DFT results

1. ordered Ga₀.₅Al₀.₅N (space group R3m), -1.6% biaxial strain in the (0001) plane: PBEsol longitudinal wave speed c_L in a polycrystal 8.674 km/s, transverse sound velocity v_t of the polycrystalline aggregate 4.795 km/s, elastic Debye temperature θ_D 722.4 K
2. MgPbSe2 (space group P4/mmm): PBEsol longitudinal wave speed c_L in a polycrystal 3.941 km/s, transverse sound velocity v_t of the polycrystalline aggregate 2.246 km/s, elastic Debye temperature θ_D 254.2 K
3. cubic RuSe₂, at 3 GPa: PET-OMAD-S (machine-learned potential) longitudinal wave speed c_L in a polycrystal 5.969 km/s, transverse sound velocity v_t of the polycrystalline aggregate 3.532 km/s, elastic Debye temperature θ_D 453.9 K
4. coloradoite (HgTe): PET-OMat-S (machine-learned potential) longitudinal wave speed c_L in a polycrystal 2.840 km/s, transverse sound velocity v_t of the polycrystalline aggregate 1.547 km/s, elastic Debye temperature θ_D 154.1 K; vs lab value: longitudinal speed of sound = 2.76 km/s (298 K), Debye temperature = 141 K (from elastic constants, from ultrasonic elastic constants)
5. ordered CuBr₀.₇₅Cl₀.₂₅ (space group P4̄3m): PBE longitudinal wave speed c_L in a polycrystal 3.490 km/s, transverse sound velocity v_t of the polycrystalline aggregate 1.562 km/s, elastic Debye temperature θ_D 185.7 K
6. zinc-blende ZnS (space group F-43m): LDA longitudinal wave speed c_L in a polycrystal 5.586 km/s, transverse sound velocity v_t of the polycrystalline aggregate 2.912 km/s, elastic Debye temperature θ_D 365.6 K; vs lab value: longitudinal speed of sound = 5.51 km/s (β), transverse speed of sound = 2.776 km/s (295 K, Voigt-Reuss-Hill average of measured elastic constants), Debye temperature = 350 K (zinc blende, from elastic constants)
7. cubic perovskite MgKF₃: PET-OMAD-S (machine-learned potential) longitudinal wave speed c_L in a polycrystal 6.512 km/s, transverse sound velocity v_t of the polycrystalline aggregate 3.824 km/s, elastic Debye temperature θ_D 540.6 K; vs lab value: longitudinal speed of sound = 6.683 km/s (perovskite, single crystal, 298 K, Hill average of single-crystal constants, ultrasonic pulse), transverse speed of sound = 3.938 km/s (perovskite, single crystal, 298 K, Hill average of single-crystal constants, ultrasonic pulse), Debye temperature = 557 K (perovskite, single crystal, 298 K, from elastic constants, from Hill average velocities, ultrasonic pulse)
8. rock salt YS (space group Fm3̄m): PET-OMat-S (machine-learned potential) longitudinal wave speed c_L in a polycrystal 5.210 km/s, transverse sound velocity v_t of the polycrystalline aggregate 2.410 km/s, elastic Debye temperature θ_D 292.5 K; vs lab value: longitudinal speed of sound = 5794 m/s (NaCl type, polycrystal), transverse speed of sound = 3.18 km/s (from the elastic constants, on a single crystal), Debye temperature = 387 K (NaCl structure, from elastic constants)